Calculated properties

| Crystal | Symmetry | Case | Method | Remark | Result | expt. |
|---|---|---|---|---|---|---|
| B1 KCl | - | - | r²SCAN+rVV10 | - | E_f -2.29 eV/atom | formation enthalpy -436.5 kJ/mol, or -2.262 eV/atom (298 K) |
| TlCrH2Cl8 | P-1 | - | r²SCAN+U+rVV10 | - | net magnetization 0.00 μ_B/atom | - |
| Cu3PSe4 | I-42m | holes in the valence band | HSE06 + spin-orbit coupling | - | (S²σ/τ)_max at room temperature 12 ×10¹⁰ W/(m K² s); (S²σ/τ)_max at T = 600 K 45 ×10¹⁰ W/(m K² s); (S²σ/τ)_max at T = 900 K 81 ×10¹⁰ W/(m K² s) | - |
| TiSi2O6 | Pbca | - | r2SCAN | - | shortest Si–O distance 1.62 angstrom; shortest Ti–O distance 1.80 angstrom | - |
| Bi2S3 | R-3c | - | HSE06 | - | calculated smallest valence-to-conduction band separation at the same k-point 1.79 eV; calculated band gap with SOC 0.85 eV; calculated lowest direct bandgap including spin-orbit interaction 0.92 eV | Bi2S3 (Pnma): smallest direct gap 1.7 eV (electrodeposited film); Bi2S3 (orthorhombic, Pnma): band gap 1.3 eV |
| BaSnS2 | Pm | - | r²SCAN+rVV10 and r²SCAN | - | maximum longitudinal piezoelectric coefficient e33* 0.42 C m⁻²; largest longitudinal piezoelectric charge coefficient 10.5 pC/N; max. shear d coefficient 22.5 pC/N; magnitude of the piezoelectric charge constant under hydrostatic pressure 5.1 pC/N; effective g33 along the optimum direction 92.1 mV m/N; largest electromechanical coupling k_t² 2.3 % | - |
| Cu3Au-type CrPt3 | - | - | AM05 | - | density of electronic states g(E) within roughly 0.4 eV on either side of the Fermi level 1.144 states/eV per atom; degree of spin polarisation around EF 58.59 %; maximum local spin moment 2.665 Bohr magnetons | ordered moment 2.22 μB (for Cr, 300 K, ordered alloy) |
| Cd3BeO4 | Pmn21 | holes in the valence band | r²SCAN + spin-orbit coupling | The undoped crystal's own electrons and holes change the coefficient by 10 μV/K or more up to 10¹⁹ per cm³ at 900 K, and the second set's often at heavier doping and lower temperature too. Those values, of which some even have their sign reversed, hang on the gap, and on giving electrons and holes the same relaxation time. r2SCAN usually makes a gap too narrow. HSE06 gives these bands a gap of 1.84 eV | Seebeck coefficient (1e+18 cm⁻³ doping, 600 K) 736 μV K⁻¹; Seebeck coefficient (1e+19 cm⁻³ doping, 600 K) 541 μV K⁻¹; Seebeck coefficient (1e+20 cm⁻³ doping, 600 K) 349 μV K⁻¹; Seebeck coefficient (1e+21 cm⁻³ doping, 600 K) 186 μV K⁻¹ | - |
| C4H4O4 | Pc | - | r²SCAN + spin-orbit coupling | - | SOC-induced valence-band spin splitting 0.00 meV; spin-orbit-induced spin splitting in the conduction band 0.00 meV | - |
| non-crystalline indium hafnium oxide (Hf/(In+Hf) = 0.25) | - | - | r²SCAN+rVV10 | a learned potential made the glass; this method failed its lab check; its conductivities tend to be low | Allen–Feldman κ at 100 K 0.437 W m⁻¹ K⁻¹; Allen–Feldman κ at 150 K 0.577 W m⁻¹ K⁻¹; Allen–Feldman κ at 200 K 0.676 W m⁻¹ K⁻¹; Allen–Feldman κ at 250 K 0.745 W m⁻¹ K⁻¹; Allen–Feldman κ at 400 K 0.851 W m⁻¹ K⁻¹; Allen–Feldman κ at 500 K 0.882 W m⁻¹ K⁻¹ | - |
| rock-salt MgO | - | complex formed by a titanium-for-magnesium substitution and the hydrogen interstitial | PBE0 | - | charge-state transition level (3+/2+) referenced to the VBM 3.08 eV; charge-state transition level (2+/+) referenced to the VBM 4.10 eV; charge-state transition level (+/0) referenced to the VBM 4.43 eV; charge-state transition level (0/-) referenced to the VBM 5.96 eV | - |
| Pd4SnSb | C2/m | - | r2SCAN | - | width of the hyperbolic region 0.00 eV; average interband ε₂ between 800 and 2500 nm 31 | - |